DFT results

Formula & Space group & Case & Method & Remark & Result & lab value \\
\hline
SrMoF6 & I4/m & -1% uniaxial strain along [110] & MACE-MPA-0 (machine-learned potential) & without LO-TO splitting & highest optical phonon frequency at Γ 591 cm^-1 & - \\
tetragonal TlSe & - & - & r2SCAN+rVV10 & - & shear modulus of elasticity 15.3 GPa; tensile modulus 39.4 GPa; Poisson's coefficient ν 0.29; ρ 8.32 g cm⁻³; bulk modulus (K) 30.3 GPa; universal anisotropy factor A$_{U}$ 0.29 & density = 8.2 g/cm³ (tetragonal), bulk modulus = 26.8 GPa (TlSe type (TlSe I), polycrystal, 298 K, high-pressure X-ray diffraction) \\
TiW3 & Fm-3m & W 4f core level, reference: tungsten, in space group 229 & r2SCAN & - & binding energy E$_{B}$ (E$_{F}$ = 0) 30.53 eV; binding energy shift ΔE$_{B}$ -0.87 eV; initial-state core-level shift -0.79 eV; final-state contribution to the CLS -0.08 eV & - \\
tetragonal NdB$_{4}$ & P4/mbm & - & MS2 & - & formation enthalpy -0.58 eV/atom & formation enthalpy = -266 kJ/mol (at 298 K) \\
orthorhombic Ba$_{2}$GaAsP & Pmmn & - & r2SCAN+rVV10 & - & R(450 nm) 32 %; R(550 nm) 31 %; R(633 nm) 29 %; R(650 nm) 29 % & - \\
Cs2Ra2O3 & P21/c & - & r2SCAN+rVV10 & - & formation enthalpy -1.95 eV/atom & - \\
tetragonal Y$_{3}$Pd$_{2}$Ga & P4/mmm & - & r2SCAN & - & V/N 21.9 Å³ per atom & - \\
4H-SiC & - & P$_\text{C}$-C$_\text{i}$ pair & HSE06 & shallow levels aren't counted & minimum stable defect charge q -1 e & - \\
tetragonal K$_{2}$NbO$_{3}$F & I4mm & - & r2SCAN & - & m*$_{DOS}$ (electrons) 1.5 m_e; N$_{C}$ (300 K) 4.8e+19 cm⁻³; spacing of the two lowest CBs 1.71 eV; hole mass 1.7 m_e; effective hole mass for density of states calculations 3.6 m_e; VB effective density of states at 300 K 1.7e+20 cm⁻³ & - \\
BaCoSbO5 & C2/c & - & r2SCAN+U & - & avg. spin mag. moment per Co (own + induced) 4 μB & - \\
rhombohedral Tl$_{3}$U$_{3}$TiS$_{8}$ & R$\bar{3}$m & - & r2SCAN+rVV10 & - & computed E$_{g}$^SOC 0.00 eV & - \\
triclinic Mg$_{3}$In$_{6}$Sn$_{2}$ & P1 & - & r2SCAN & - & In 5s contribution to N(E$_{F}$) in states per eV per In atom 0.10; In 5p contribution to N(E$_{F}$) in states per eV per In atom 0.39; Sn 5s contribution to N(E$_{F}$) in states per eV per Sn atom 0.074; Sn 5p contribution to N(E$_{F}$) in states per eV per Sn atom 0.48 & - \\